Computed values

formula  space group  system  lab value  method  remark  result
Cd1 S1 Se4 Zn4  I4̄  temperature: 600, bands: hse06, carriers: electrons, doping: 19  -  strained cells' levels (r2SCAN, without spin-orbit coupling)  -  electrons' deformation potential 5.9 eV
Sr5S4Te  I4/m  -  -  PET-MAD-S 1.6 (machine-learned potential)  -  bulk modulus 48 GPa
Cr1 O3 Pb1  Pm3̄m  -  -  r2SCAN+U  -  calculated whole band gap of the insulating spin 2.43 eV
orthorhombic lanthanum scandate  -  +1.6% biaxial (001) strain at constant perpendicular cell length  unstrained LaScO3 (Pnma): band gap = 6.0 eV (onset of optical conductivity)  GW (G₀W₀@HSE06)  -  calculated band gap 6.76 eV
Ag1 Cr1 F4  P2₁/c  -  -  r2SCAN+U shifted to the HSE06 gap  -  refractive index at long wavelengths 1.66; electronic permittivity 2.76; refractive index at 589 nm 1.68; birefringence at long wavelengths 0.065; birefringence at 589 nm 0.072; Abbe number 39
Ag1 Cl6 Fr2 Mo1  Fm3̄m  -  -  r2SCAN+U+rVV10  -  distance to the next valence band of its spin 0.00 eV
Sn1 Te4 Ti1  P2/m  -  -  r2SCAN+rVV10  -  states at Fermi level with spin-orbit coupling 0.32 per eV per atom
NbCr3  Immm  -  -  MACE-MPA-0 (machine-learned potential)  -  lowest optical phonon at the zone centre (negative if imaginary) 183.1 cm⁻¹
Cu1 Mn1 P1  Pnma  -  -  HSE06 hybrid DFT  -  calculated band gap 0.49 eV
CsNiI3  P63/mmc  -  -  r2SCAN+U+rVV10  -  highest phonon frequency 176 cm-1; mean phonon frequency 81 cm-1; Debye temperature of the mean phonon frequency 155 K; widest phonon gap 15 cm-1; zero point energy 15.0 meV/atom; isochoric specific heat at 298 K 0.215 J/(g K)
Ca1 H6 Sr2  P6̄2m  -  -  r2SCAN meta-GGA  -  formation energy -0.65 eV/atom
BaCu2O3  Cmmm  -  -  r2SCAN meta-GGA  -  density of states within about 0.4 eV of the Fermi level 0.293 states/eV per atom
Cu1 P1 Se4  C2/c  -  -  r2SCAN+SOC  The undoped crystal's own electrons and holes change the coefficient by 10 μV/K or more up to 10¹⁸ per cm³ at 600 K and up to 10²⁰ at 900 K, and the second set's often at heavier doping and lower temperature too. Those values, of which some even have their sign reversed, hang on the gap, and on giving electrons and holes the same relaxation time. r2SCAN usually makes a gap too narrow. HSE06 gives these bands a gap of 1.24 eV  undoped Seebeck coefficient with scattering by density of states (600 K) -490 μV/K; undoped Seebeck coefficient with scattering by density of states (900 K) -359 μV/K
Sn(100) on BaO-ended BaSnO3(001) (cubic perovskite structure)  -  -  -  r2SCAN+rVV10  this method failed a lab check: a work of adhesion's change between two substrates  work of separation 0.620 J/m²; work of adhesion (at most twice the metal's surface energy) 0.620 J/m²; contact angle 87.5 degrees
PbTe₁₋ₓSₓ (x = 0.514)  Fm3̄m  random solid solution  -  r2SCAN+rVV10  -  mixing energy 37.5 meV/atom; interaction parameter 0.300 eV per shared site; density 7.85 g/cm³; volume above Vegard's law 0.9 %
Ba1 O4 Rh2  Pmmn  -  -  r2SCAN meta-GGA  -  electron density of states mass 1.3 m_e; effective density of conduction states at 300 K 3.6e+19 per cm³; distance to the next conduction band 0.07 eV; hole mass 7.4 m_e; hole density of states mass 14 m_e; effective density of valence states at 300 K 1.3e+21 per cm³
Ge2 Mg1 Ru2  P4/mbm  -  -  r2SCAN meta-GGA  -  field gradient Vzz (Mg) 0.40 ×10²¹ V/m²; field gradient's asymmetry (Mg) 0.00; quadrupole coupling size (Mg) 1.91 MHz; highest NQR line (Mg) 0.573 MHz; field gradient Vzz (Ru) 1.79 ×10²¹ V/m²; field gradient's asymmetry (Ru) 0.76
Ba1 Ni1 Sn3  I4mm  +2% biaxial (001) strain at constant perpendicular cell length  -  vdW-DF-cx  -  density of states within about 0.2 eV of the Fermi level 0.401 states/eV per atom; energy relative to the unstrained cell 9.113 meV/atom; mean in-plane stress, positive in tension 2.697 GPa
Mg1 S4 Zn3  P4̄3m  P on the S site (PS)  -  the study of a defect (r2SCAN, against HSE06's band edges)  -  defect's formation energy in mid-gap, under the growth that favours it 1.02 eV
Cu4 La2 Mg1 Si3  P4̄m2  -  -  r2SCAN meta-GGA  -  reflectance (450 nm) 48 %; reflectance (550 nm) 47 %; reflectance (633 nm) 45 %; reflectance (650 nm) 46 %
amorphous As39Ge30Te31  -  -  -  r2SCAN+rVV10  a learned potential made the glass; this method failed its lab check; its conductivities tend to be low  Allen-Feldman thermal conductivity (100 K) 0.142 W/(m K); Allen-Feldman thermal conductivity (150 K) 0.150 W/(m K); Allen-Feldman thermal conductivity (200 K) 0.153 W/(m K); Allen-Feldman thermal conductivity (250 K) 0.155 W/(m K); Allen-Feldman thermal conductivity (400 K) 0.157 W/(m K); Allen-Feldman thermal conductivity (500 K) 0.157 W/(m K)
H1 S2 V1  P2₁/m  -  -  r2SCAN+rVV10  -  field gradient Vzz (V) 3.02 ×10²¹ V/m²; field gradient's asymmetry (V) 0.25; quadrupole coupling size (V) 3.80 MHz; highest NQR line (V) 0.808 MHz; field gradient Vzz (H) 1.78 ×10²¹ V/m²; field gradient's asymmetry (H) 0.01
CsRbBr2F2  I4mm  at 2 GPa  -  DFT (PBEsol)  -  lowest optical phonon at the zone centre (negative if imaginary) 35.03 cm⁻¹; mean electronic relative permittivity 3.075; long-wavelength refractive index (mean over directions) 1.754; birefringence (extraordinary less ordinary index) 0.438
chalcopyrite magnesium silicon phosphide  -  valence-band holes  -  r2SCAN+SOC  -  Seebeck coefficient at 900 K (doping 1e+18 per cm³) 752 μV/K; Seebeck coefficient at 900 K (doping 1e+19 per cm³) 555 μV/K; Seebeck coefficient at 900 K (doping 1e+20 per cm³) 361 μV/K; Seebeck coefficient at 900 K (doping 1e+21 per cm³) 183 μV/K